DFT results

monoclinic C2H4N12 (space group P2_1/c) / r2SCAN+rVV10 / elastic stiffness constant C46: 1.4 GPa
vasilite (Pd16S7) / DFT-r2SCAN / volumetric expansion from zero-point vibrations relative to the static lattice: 0.45 % of volume / 300 K volume: 15.98 Å³ per atom / crystal density (300 K): 8.71 g cm⁻³ / static bulk modulus: 144 GPa / volumetric elastic modulus at 0 K: 140 GPa / volumetric elastic modulus at 300 K: 135 GPa [measured: volume = 15.48 Å³/atom (diffraction)]
amorphous Ti63Hf37 oxide / r2SCAN with HSE06's shift (remark: a learned potential made the glass) / computed Eg (Tauc): 4.128 eV / refractive index n at λ = 633 nm: 2.292
PdZrF6 (space group R-3), at 300 K / DFT-r2SCAN / lattice contribution to the thermal conductivity parallel to a: 2.8 W m⁻¹ K⁻¹ / lattice contribution to the b-axis thermal conductivity: 2.8 W m⁻¹ K⁻¹ / κL along c: 4.1 W m⁻¹ K⁻¹
orthorhombic IrSr2O3 (space group Immm) / Meep, on r2SCAN / dense-line contrast of the mask: 99.9 % / mask ΔBF between two pitches: 16.2 nm
rhombohedral VTa3Se8 (space group R-3m) / r2SCAN+rVV10 / elastic stiffness constant C11: 118 GPa / elastic stiffness constant C12: 18.5 GPa / elastic stiffness constant C13: 11.7 GPa / elastic stiffness constant C33: 45.2 GPa / elastic stiffness constant C44: 7.6 GPa / elastic stiffness constant C14: 0.0 GPa
K4AtBr3 (space group Cmmm) / r2SCAN+rVV10 shifted to the HSE06 gap / long-wavelength refractive index: 1.67 / electronic dielectric constant: 2.81 / n at 589 nm: 1.71 / zero-frequency electronic birefringence Δn(0): 0.002 / optical birefringence at 589 nm: 0.003 / Abbe coefficient: 30
orthorhombic Zn9Cu2Zr3 (space group Immm) / DFT-r2SCAN / spectral width of the hyperbolic regime: 0.00 eV / mean ε2 over 800–2500 nm (interband only, no Drude term): 40
orthorhombic Ga4Sr3 (space group Immm) / DFT-r2SCAN / spectral width of the hyperbolic regime: 0.00 eV / mean ε2 over 800–2500 nm (interband only, no Drude term): 19
Pb2PdSn3O12 (space group Cmmm), (110) surface / r2SCAN+rVV10 / surface energy: 1.49 J m-2
orthorhombic Pb2GeZnTe4 (space group Cmmm) / DFT-HSE06 (remark: doubtful: it includes the strain energy of another functional's geometry) / formation energy from the elements: -0.21 eV per atom
tetragonal PuSrK2F8 (space group I-4m2) / DFT-r2SCAN / m*_DOS (electrons): 28 m_0 / effective density of states in the conduction band at 300 K: 3.6e+21 cm^-3 / spacing of the two lowest conduction bands in the spin channel of the CBM: 0.00 eV / energy offset to the CBM of the other spin channel: 1.10 eV / hole effective mass mp*: 35 m_0 / hole density-of-states effective mass: 15 m_0
orthorhombic technetium(IV) chloride (TcCl4) (space group Pbca), 300 K / r2SCAN+rVV10 / percentage ratio of third-order to harmonic forces under classical thermal sampling: 16 / four-phonon percentage of the total scattering rate of heat-carrying phonons: 19 / percentage contribution of tunneling to thermal conductivity: 11
cubic tristrontium diphosphide (Sr3P2) (space group Ia-3), 300 K / r2SCAN+rVV10 / median group velocity of heat-carrying phonons: 2.0 km/s
orthorhombic Ca2AsO4Cl (space group Pbcm), 300 K / DFT-r2SCAN / lattice component of thermal conductivity (κl): 2.3 W m⁻¹ K⁻¹ / κ_lat without phonon-isotope scattering: 2.3 W m⁻¹ K⁻¹ / lattice thermal conductivity at a crystallite size of 100 nm: 2.0 W m⁻¹ K⁻¹ / lattice thermal diffusivity: 1.1 mm²/s / CV/V: 2.12 MJ/(m³ K) / heat-capacity-weighted mean anharmonic linewidth relative to frequency (%): 2.7
tetragonal Hf2La2O5Se2 (space group I4/mmm) / DFT-r2SCAN (remark: without LO-TO splitting) / highest phonon wavenumber at q = 0 (without LO–TO splitting): 863 cm⁻¹
tetragonal CdAg2GeS4 (space group I-4), +2.25% biaxial strain parallel to (001), zero out-of-plane strain / PBEsol+D3(BJ) / strain-induced change in total energy: 9.571 meV atom⁻¹ / average in-plane stress (tensile positive): 3.052 GPa
Mg3Au3Zn2 (space group Immm) / DFT-r2SCAN / Au–Zn nearest-neighbor distance: 2.65 Å / Mg–Au nearest-neighbor distance: 2.80 Å
orthorhombic CuRh6Cr5 (space group Immm) / DFT-r2SCAN / Rh–Cu nearest-neighbor distance: 2.62 Å / Cr–Rh nearest-neighbor distance: 2.63 Å
monoclinic NpGe2F8 (space group C2/m) / r2SCAN+rVV10 / magnitude of the Np spin magnetic moment with spin-orbit coupling: 2.41 μB / net spin moment with SOC: 2.88 μB per formula unit
rutile magnesium difluoride (space group P4_2/mnm), biaxially strained by +1% in the (110) plane / DFT-r2SCAN / strain-induced change in total energy: 1.733 meV atom⁻¹ / average in-plane stress (tensile positive): 2.513 GPa
CdZn4Se5 (space group R3m), holes / HSE06 with spin–orbit coupling / maximum PF/τ at 300 K: 2.6 ×10¹⁰ W/(m K² s) / maximum PF/τ at 600 K: 7.5 ×10¹⁰ W/(m K² s)
La2Zn3 (space group Cmcm) / DFT-r2SCAN / elastic stiffness constant C44: 26.2 GPa / elastic stiffness constant C55: 18.5 GPa / elastic stiffness constant C66: 8.8 GPa
rhombohedral In7PAs6 (space group R3m), at 6 gigapascals / DFT-PBEsol / lowest ω_opt(Γ) (< 0 if imaginary): 22.94 cm⁻¹
trigonal In3Pd2 (space group P-3m1) / SCAN / formation energy from the elements: -0.56 eV per atom [measured: formation enthalpy = -285 kJ/mol, or -0.591 eV per atom (at 300 K, by direct drop calorimetry)]
C14H20N2O2S (space group P21) / r2SCAN+rVV10 / effective mass of electrons at an angle of 2° to the crystallographic a axis: 6.1 m_0 / effective mass of electrons along the crystallographic b axis: 30 m_0
rhombohedral Sc2NiGeO6 (space group R3) / r2SCAN+U / m*_DOS (electrons): 17 m_0 / effective density of states in the conduction band at 300 K: 1.7e+21 cm^-3 / spacing of the two lowest conduction bands in the spin channel of the CBM: 0.08 eV / hole effective mass mp*: 7.8 m_0 / hole density-of-states effective mass: 18 m_0 / effective DOS Nv (T = 300 K): 1.9e+21 cm^-3
KCuZrTeSe2 (space group Cmcm) / r2SCAN+rVV10 / magnitude of the Cu quadrupole coupling constant: 3.82 MHz / highest Cu NQR frequency: 1.97 MHz / electric field gradient Vzz at Zr: 3.48 ×10²¹ V/m² / EFG asymmetry (Zr): 0.12 / magnitude of the Zr quadrupole coupling constant: 14.8 MHz / highest Zr NQR frequency: 4.43 MHz
tetragonal ordered Ga0.5Al0.5N (space group P4/mmm) / DFT-r2SCAN / computed direct gap Eg,dir: 2.900 eV
Hg4S2SeTe (space group P-4m2) / PET-MAD-S 1.6 (machine-learned potential) / isotropic shear modulus μ (Hill approximation): 13.82 GPa / Young's modulus (Voigt–Reuss–Hill average): 37.82 GPa / C11: 73.42 GPa / C12: 28.25 GPa / C13: 42.82 GPa / C33: 56.61 GPa
orthorhombic ordered Ta0.25Nb0.75O2 (001) (space group Immm), 10.5-Å-thick slab / DFT-r2SCAN / surface energy: 1.12 J m-2
orthorhombic Zn2Rh3Si (space group Cmmm) / DFT-r2SCAN / reflectance (λ = 450 nm): 49 % / reflectance (λ = 550 nm): 50 % / reflectance (λ = 633 nm): 50 % / reflectance (λ = 650 nm): 50 %